Within HSE06@PBE, GaInP2 (P3m1, No. 156) (1.5 GPa) is found to have a calculated bandgap energy of 1.50 eV. Measurements on GaInP2 (phase not stated) at ambient pressure find a band gap of 1.8 eV.

Within HSE06, Ca2BrCl3 (R-3m) is found to have a calculated monolayer band gap of 6.91 eV.

PdMg (R-3m) was studied in r2SCAN, where its atomic volume equals 15.7 A^3/atom. Measurements on PdMg (Pm-3m) find a volume of 15.78 Å³/atom (diffraction).

Within r2SCAN, RuCaBa2O6 (Fm-3m, No. 225) is found to have a theoretical density of 5.85 g cm⁻³.

A (103)-oriented surface of Fe2BaP2 (I4/mmm, No. 139) (outermost layer Fe, subsurface P) was studied in r2SCAN, where its Δz of surface Fe (positive away from the slab center) equals -0.27 Å.

TiGa4O8 (C2/m, No. 12) (evaluated at temperature T = 300 K) was studied in r2SCAN, where its κL,a equals 5.0 W/mK, its lattice contribution to the b-axis thermal conductivity equals 17 W/mK and its lattice thermal conductivity κl in the c direction equals 6.5 W/mK.

Within r2SCAN+rVV10, BaNa2As4 (C2/c, No. 15) is found to have a sodium electric field gradient (Vzz) of -0.50 ×10²¹ V/m², a ηQ(Na) of 0.90, an abs(CQ) for Na of 1.25 MHz, a highest ν_NQR(Na) of 0.702 MHz, a barium electric field gradient (Vzz) of 9.35 ×10²¹ V/m² and a ηQ(Ba) of 0.94.

Ti5Ni7 (P-3m1) was studied in r2SCAN, where its orbital-resolved DOS at EF for Ti 3d (eV⁻¹ per Ti atom) equals 0.99 and its orbital-resolved DOS at EF for Ni 3d (eV⁻¹ per Ni atom) equals 0.51.

Within r2SCAN, LaCuAl4Ge2 (R-3m) is found to have an intensity reflection coefficient at 450 nm of 50 %, an intensity reflection coefficient at 550 nm of 52 %, an intensity reflection coefficient at 633 nm of 50 % and an intensity reflection coefficient at 650 nm of 49 %.

Within r2SCAN, ZnIr2Ni3 (P-1, No. 2) is found to have a net magnetic moment μ of 0.44 μ_B/atom.

Within HSE06, AsTe (Fm-3m, No. 225) is found to have a formation energy from the elements of 0.17 eV per atom.

CaGeB2O6 (R-3, No. 148) was studied in r2SCAN, where its lattice thermal conductivity κa at 300 K from r2SCAN BTE calculations equals 15.45 W/mK, its r2SCAN lattice thermal conductivity κL in the b direction at 300 K from the phonon Boltzmann equation equals 15.45 W/mK, its c-axis lattice thermal conductivity at 300 K from the Boltzmann transport equation with r2SCAN equals 8.37 W/mK, its thermal-conductivity-weighted median phonon mean free path at 300 K from r2SCAN BTE calculations equals 47.2 nm, its isotope-pure κph at T = 300 K, averaged over directions (BTE, r2SCAN) equals 13.39 W/mK and its proportion of heat-carrying phonon scattering due to four-phonon interactions in an r2SCAN BTE calculation at 300 K equals 3.3 %.

KTcBr5 (P-1) was studied in r2SCAN+rVV10, where its minimum Tc–Br interatomic distance equals 2.48 Å and its minimum K–Br interatomic distance equals 3.39 Å.

Within r2SCAN, Mn5MoV6 (Immm, No. 71) is found to have a molybdenum electric field gradient (Vzz) of -0.89 ×10²¹ V/m², a ηQ(Mo) of 0.47, an abs(CQ) for Mo of 0.475 MHz and a highest ν_NQR(Mo) of 0.137 MHz.

magnetoplumbite-type Al12PbO19 was studied in r2SCAN, where its average Bader charge of Pb equals 1.44 e, its average Bader charge of Al equals 2.58 e and its average Bader charge of O equals -1.71 e.

Al5S6 (C2/m, No. 12) (in the unit cell of Sc5S6) was studied in PBEsol, where its DOS within ~0.4 eV of EF equals 0.246 states/eV per atom.

Within r2SCAN+U, V3Fe2P6O24Te (P1, No. 1) is found to have a calculated bandgap energy of 0.59 eV.

Within PBEsol, a (11-20) film of BaPdAgZn (about 9 Å thick, with Au for the outermost Ag) is found to have a work function of 3.31 eV.

Within rev-vdW-DF2, PdPt5S12 (C2/m, No. 12) (ε_[100] = +1.6%, uniaxial) is found to have a calculated bandgap energy of 0.45 eV.

The (0001) surface of Mn4ScN5 (P3m1) was studied in r2SCAN, where its surface energy per unit area equals 1.25 J/m2.

Within r2SCAN, intrinsic part, bands filled at 300 K, Bi6Cd (R-3, No. 148) is found to have a spin Hall conductivity (r2SCAN) of 229 ħ/e S/cm and a collinear spin Hall conductivity from r2SCAN with spins parallel to the spin current of 199 ħ/e S/cm.

GaNbPd2 (P4/mmm, No. 123) was studied in r2SCAN, where its orbital-resolved DOS at EF for Pd 4d (eV⁻¹ per Pd atom) equals 0.32, its orbital-resolved DOS at EF for Nb 4d (eV⁻¹ per Nb atom) equals 1.18, its orbital-resolved DOS at EF for Ga 4s (eV⁻¹ per Ga atom) equals 0.071 and its orbital-resolved DOS at EF for Ga 4p (eV⁻¹ per Ga atom) equals 0.31.

A neutral Sc vacancy defect in AlSc (R-3m, No. 166) (Sc-rich) was studied in r2SCAN, where its formation energy E_f equals 1.64 eV.

Within r2SCAN+rVV10 shifted to the HSE06 gap, SnGe2Te2Se (Cmc21, No. 36) is found to have a calculated optical absorption onset relative to Eg of 0.63 eV, a direct-transition absorption onset at α = 10 × 10⁴ cm⁻¹ of 1.68 eV and an ideal PCE at 0.5 μm absorber thickness (direct transitions only) of 17.9 %.

As2Se3 (C2/m, No. 12) was studied in B3LYP, where its calculated direct band gap equals 1.497 eV. In the lab, As2Se3 (phase not stated) shows a smallest direct gap of 2.0 eV (single crystal, 300 K, optical absorption).

Al4Rh5Ti (P4/mmm, No. 123) was studied in r2SCAN, where its absorption cross section per unit volume of a small sphere in water from 400 to 700 nm equals 16 μm²/μm³ and its absorption cross section per unit volume of a small sphere in water from 700 to 1350 nm equals 5.3 μm²/μm³.

PuNiBiO6 (P-31c, No. 163) was studied in HSE06, where its max abs(m) in Ni atomic spheres equals 1.70 μ_B, its max abs(m) in Pu atomic spheres equals 1.40 μ_B and its max abs(m) in O atomic spheres equals 0.14 μ_B.

V4Ba2Te3O18 (C2/c, No. 15) was studied in r2SCAN+D4, where its calculated Eg (direct) equals 3.22 eV.

A (010)-oriented surface of double perovskite RuHoSr2O6 (outermost layer O, subsurface O and Sr, from the bulk band edges) was studied in r2SCAN (remark: 4f levels left out), where its surface electron affinity equals 4.51 eV.

LiHS (Pmc21, No. 26) was studied in PBEsol, where its lattice constant a equals 6.105 Å, its lattice parameter b equals 3.864 Å, its lattice parameter c equals 7.724 Å, its theoretical density equals 1.459 g cm⁻³ and its average distance from each atom to its closest neighbor equals 1.726 Å. As measured, it has a = 6.149, b = 3.938, c = 7.834 Å (diffraction, on the paper's own axes). As measured, LiHS (P42/mmc) has a density of 1.38 g/cm³.

Ca3NF3 (Pm-3m, No. 221) was studied in HSE06, where its calculated Eg (direct) equals 3.37 eV and its calculated E_gap with SO coupling equals 3.37 eV.

CuHTe (P-1) was studied in r2SCAN+rVV10, where its copper electric field gradient (Vzz) equals -1.86 ×10²¹ V/m², its ηQ(Cu) equals 0.13, its abs(CQ) for Cu equals 9.89 MHz, its highest ν_NQR(Cu) equals 4.96 MHz, its hydrogen electric field gradient (Vzz) equals 3.20 ×10²¹ V/m² and its ηQ(H) equals 0.00.